compound; symmetry; functional; result; measured
cotunnite (PbCl2); -; DFT-r2SCAN; "lowest optical phonon frequency at Γ (imaginary shown as negative) 24.91 cm⁻¹; orientation-averaged linear thermal expansion coefficient α_L(300 K) 27.57 ×10⁻⁶ K⁻¹; Gruneisen gamma at 300 K 1.494; constant-pressure heat capacity (Cp) at 300 K 75.27 J/(mol K); entropy at 298.15 K 134.70 J/(mol K)"; linear thermal expansion coefficient = 31 10⁻⁶/K (293 to 393 K), heat capacity = 75.52 J/(mol K) (298 K), standard entropy = 32.5 cal/(mol K) (single crystal, 298 K, emf cell measurements)
Ba1 Mo1 O4; No. 141; DFT-r2SCAN; "lowest optical phonon frequency at Γ (imaginary shown as negative) 54.43 cm⁻¹; orientation-averaged linear thermal expansion coefficient α_L(300 K) 4.169 ×10⁻⁶ K⁻¹; Gruneisen gamma at 300 K 0.415; constant-pressure heat capacity (Cp) at 300 K 116.52 J/(mol K); entropy at 298.15 K 156.96 J/(mol K)"; Ba1 Mo1 O4 (I41/a): linear thermal expansion coefficient = 8.53 10⁻⁶/K (powder, 298 to 1273 K, high-temperature X-ray diffraction), heat capacity = 118.4 J/(mol K) (298.15 K, low-temperature calorimetry), standard entropy = 152.6 J/(mol K) (298.15 K, authors' earlier low-temperature heat capacity)
Ca2AuAs; Fm-3m; DFT-PBEsol; "lowest optical phonon frequency at Γ (imaginary shown as negative) 59.34 cm⁻¹; orientation-averaged linear thermal expansion coefficient α_L(300 K) 17.51 ×10⁻⁶ K⁻¹; Gruneisen gamma at 300 K 1.712; constant-pressure heat capacity (Cp) at 300 K 99.00 J/(mol K); entropy at 298.15 K 169.88 J/(mol K)"; -
half-Heusler YNiBi; -; PET-OMAD-S (machine-learned potential); "lowest optical phonon frequency at Γ (imaginary shown as negative) 147.9 cm⁻¹; orientation-averaged linear thermal expansion coefficient α_L(300 K) 12.39 ×10⁻⁶ K⁻¹; Gruneisen gamma at 300 K 1.753; constant-pressure heat capacity (Cp) at 300 K 73.41 J/(mol K); entropy at 298.15 K 113.25 J/(mol K)"; -
Ge2 O8 Si1 Sn1; No. 12; DFT-PBEsol; "lowest optical phonon frequency at Γ (imaginary shown as negative) 155.3 cm⁻¹; ⟨ε_∞⟩ 4.229; orientation-averaged linear thermal expansion coefficient α_L(300 K) 5.390 ×10⁻⁶ K⁻¹; Gruneisen gamma at 300 K 1.215; constant-pressure heat capacity (Cp) at 300 K 206.3 J/(mol K); entropy at 298.15 K 166.4 J/(mol K)"; -
O6 Sc2 Sr1 Zr1; No. 164; PET-OMAD-S (machine-learned potential); "lowest optical phonon frequency at Γ (imaginary shown as negative) 67.30 cm⁻¹; orientation-averaged linear thermal expansion coefficient α_L(300 K) 7.801 ×10⁻⁶ K⁻¹; Gruneisen gamma at 300 K 1.370; constant-pressure heat capacity (Cp) at 300 K 200.2 J/(mol K); entropy at 298.15 K 209.3 J/(mol K)"; -
Sc6Ga2N; Fm-3m; DFT-r2SCAN; "lowest optical phonon frequency at Γ (imaginary shown as negative) 76.40 cm⁻¹; orientation-averaged linear thermal expansion coefficient α_L(300 K) 10.98 ×10⁻⁶ K⁻¹; Gruneisen gamma at 300 K 1.362; constant-pressure heat capacity (Cp) at 300 K 211.59 J/(mol K); entropy at 298.15 K 269.46 J/(mol K)"; -
Cd1 O1; No. 136; PET-OMAD-S (machine-learned potential); "lowest optical phonon frequency at Γ (imaginary shown as negative) 29.83 cm⁻¹; orientation-averaged linear thermal expansion coefficient α_L(300 K) 0.238 ×10⁻⁶ K⁻¹; Gruneisen gamma at 300 K 0.028; constant-pressure heat capacity (Cp) at 300 K 42.86 J/(mol K); entropy at 298.15 K 60.30 J/(mol K)"; "Cd1 O1 (B1, Fm-3m): heat capacity = 43.43 J/(mol K) (298 K); Cd1 O1 (NaCl type, Fm-3m): linear thermal expansion coefficient = 13.2 10⁻⁶/K (mean coefficient on heating, labelled alpha-1000); Cd1 O1 (rock-salt): standard entropy = 54.8 J/(mol K) (298 K)"